CrPt₄Cu₃ [I4/mmm] by DFT (r2SCAN) => theoretical E_gap 0.0 eV
Ag₃PbF₇ [Cm] by hybrid DFT (HSE06) => theoretical E_gap 1.7 eV
Ca₂ZnTeO₆ [R3̄] by hybrid DFT (HSE06) => theoretical E_gap 4.2 eV
Ca4RhGa3 [Pmm2] by DFT (r2SCAN) => theoretical E_gap 0.0 eV
Zr₂Pd₃Au₃ [R32] by DFT (r2SCAN) => theoretical E_gap 0.0 eV
LiCaWF₈ [I4̄] by hybrid DFT (HSE06) => theoretical E_gap 3.5 eV
ordered Mg₀.₂₅Hg₀.₂₅Zn₀.₅Te [I4̄] by r2SCAN+rVV10 => theoretical E_gap 1.3 eV
Sr₂Pt₄Bi₃Sb [P4̄m2] by hybrid DFT (HSE06) => theoretical E_gap 0.0 eV
TiSnS₂Te₂ [C2], on the lattice of WSnS2Te2 by hybrid DFT (HSE06) => theoretical E_gap 1.1 eV
Mg₅PdAl [P4/mmm], on the lattice of Mg5PdIn by rev-vdW-DF2 => theoretical E_gap 0.0 eV
BaSiN2 [I-42d], +2.4% biaxial strain in the (110) plane, other dimensions held by SCAN => theoretical E_gap 2.5 eV; vs experiment: unstrained BaSiN2 (Cmce): band gap = 4.1 eV (powder, diffuse reflectance)
Na2Ga2SSe3 [R3m] by rVV10 => theoretical E_gap 0.0 eV